Computed values

Compound, Space group, Case, Functional, Remark, Result, experimental value
Cu2 La1 Y1, #123, -, r²SCAN+SOC, -, formation energy -0.2 eV/atom, -
Ag3 Au4 Zn2, #12, -, r2SCAN meta-GGA, -, states at Fermi level with spin-orbit coupling 0.24 per eV per atom, -
Mn3 Si2 Te6, #163, -, r²SCAN+rVV10, -, bulk over shear modulus 1.59; longitudinal sound speed 3.65 km/s; transverse sound speed 2.13 km/s; mean sound speed 2.36 km/s; Debye temperature 233 K; minimum lattice thermal conductivity 0.48 W/(m K), "Debye temperature 159 K (trigonal, single crystal, calorimetric, heat-pulse relaxation calorimetry)"
Ca1 H6 N2 O6 P2, #14, -, HSE06 hybrid DFT, -, calculated band gap 7.5 eV, -
Nb1 Pt3, #59, "gold-on-platinum substitution (site 2 of 2), 1 out of 24", HSE06 hybrid DFT, -, density of states within about 0.4 eV of the Fermi level 0.393 states/eV per atom, -
Pd9 Ta2 Zn1, #123, -, r2SCAN meta-GGA, -, bulk modulus 202 GPa, -
P213 CoSi(100) on Fm-3m SnF3(100), -, -, r²SCAN+rVV10, -, shortest distance across 1.95 Å; interface dipole -0.96 eV, -
Cs1 La1 Li1 O6 Ru1, #216, -, MACE-MPA-0 (machine-learned potential), -, lowest optical phonon at the zone centre (negative if imaginary) -222.9 cm⁻¹, -
Ag2 Cu1 Np1 O6, #12, -, r2SCAN meta-GGA, -, calculated band gap with spin-orbit coupling 0.00 eV, -
Mo1 Nb1 W1, #42, -, r2SCAN meta-GGA, -, nearest neighbours (W–Mo) 2.70 Å; nearest neighbours (Nb–Nb) 2.78 Å, -
Ca4 Mn1 N4, #2, -, r2SCAN meta-GGA, -, mean Bader charge (Ca) 1.41 e; mean Bader charge (Mn) 1.41 e; mean Bader charge (N) -1.77 e, -
Be1 Cd4 Te5, #82, -, r²SCAN+rVV10, -, vibrational free energy (50 K) 23 meV/atom; vibrational free energy (100 K) 16 meV/atom; vibrational free energy (200 K) -13 meV/atom; vibrational free energy (298 K) -52 meV/atom; vibrational free energy (600 K) -217 meV/atom; vibrational free energy (1000 K) -495 meV/atom, -
Cd1 P2, #33, -, DFT (PBEsol), -, lowest optical phonon at the zone centre (negative if imaginary) 56.19 cm⁻¹, -
Fe1 O3 Sr1, #12, -, r²SCAN+U, -, formation energy -2.1 eV/atom, -
Ni1 Pt1 Si2, #26, -, r2SCAN meta-GGA, -, bulk modulus 187 GPa, -
Li6 N6 U2 Zr1, #162, -, r2SCAN meta-GGA, -, field gradient Vzz (Li) -0.09 ×10²¹ V/m²; field gradient's asymmetry (Li) 0.77; quadrupole coupling size (Li) 0.087 MHz; highest NQR line (Li) 0.048 MHz; field gradient Vzz (Zr) 3.75 ×10²¹ V/m²; field gradient's asymmetry (Zr) 0.00, -
Al3 O7 P1, #160, 300 K, r2SCAN meta-GGA, -, median free path (heat carriers) 49 nm; median speed (heat carriers) 4.6 km/s; median lifetime (heat carriers) 8.8 ps, -
Cu3 Ni1 Zr8, #123, -, r2SCAN meta-GGA, -, reflectance (450 nm) 60 %; reflectance (550 nm) 58 %; reflectance (633 nm) 57 %; reflectance (650 nm) 58 %, -
C15 NbCr2, Fd-3m, -, "MACE-MPA-0 (a learned potential that was trained on PBE), at its own relaxed structure and not DFT's", -, volume 14 Å³/atom, volume 14.13 Å³/atom (diffraction)
CsPa(PO4)2, P-3, -, r2SCAN meta-GGA, -, energy above hull 0.0 meV/atom; cohesive energy 5.93 eV/atom; density 4.12 g/cm³; formation energy with spin-orbit coupling -2.894 eV/atom, -
ordered Mg₀.₅Hg₀.₅Te, #122, -, r²SCAN and r²SCAN+rVV10, -, static dielectric constant 13, -
B1 Co1 Ir2 Sc1, #123, -, r2SCAN meta-GGA, -, "sizes of spin moments (with spin-orbit coupling, Co) 1.51 μB; net spin moment (with spin-orbit coupling) 1.45 μB per formula unit", -
Bi3 Ce1 K3 S8, #166, -, r²SCAN+rVV10, -, electron density of states mass 23 m_e; effective density of conduction states at 300 K 2.7e+21 per cm³; distance to the next conduction band 0.15 eV; hole mass 2.1 m_e; hole density of states mass 7.3 m_e; effective density of valence states at 300 K 4.9e+20 per cm³, -
zincblende HgS, -, -, PET-OMAD-S (machine-learned potential), doubtful: it includes the strain energy of another functional's geometry, formation energy -0.2 eV/atom, "formation enthalpy -53.6 kJ/mol (black, cubic)"